Simulation summary

DFT-r2SCAN gives Ni3Si2Zr (space group #191) a magnetic moment at the Zr site of 0.34 Bohr magnetons and a magnetic moment at the Ni site of 0.39 Bohr magnetons.

DFT-r2SCAN predicts that CuPuSe4Sr (space group #11) has a magnetic moment at the Cu site of -0.10 Bohr magnetons and a magnetic moment at the Pu site of 4.58 Bohr magnetons.

r²SCAN+rVV10 gives CsZnCrTe3 (space group P21/m) a magnetic moment at the Cr site of 3.22 Bohr magnetons.

DFT-r2SCAN predicts that Ca4IrO6 (space group #167) has a magnetic moment at the Ir site of 0.46 Bohr magnetons. In experiments on it, the ordered moment is 0.42 μB (for Ir, taking the moments' arrangement from a calculation, at 4 K, by neutron diffraction, on a powder).